At the a hybrid's calculation of manganese's light (HSE06 ΔSCF on r²SCAN+U's structure, scaled to measurement) level, fluoborite (Mg₃(BO₃)F₃) shows a photon energy of Mn(II) emission of 1.90 eV.
At the a hybrid's calculation of manganese's light (HSE06 ΔSCF on r²SCAN+U's structure, scaled to measurement) level, BaSrZnCl6 (space group P21) shows a photon energy of Mn(II) emission of 1.80 eV.
At the a hybrid's calculation of manganese's light (HSE06 ΔSCF on r²SCAN+U's structure, scaled to measurement) level, dolomite CaMg(CO3)2 (space group R-3) shows a photon energy of Mn(II) emission of 1.83 eV.
According to a hybrid's calculation of manganese's light (HSE06 ΔSCF on r²SCAN+U's structure, scaled to measurement), trigonal CaMg₂F₆ (space group P3̄1m) (ion: Mn2+) has a photon energy of Mn(II) emission of 2.08 eV.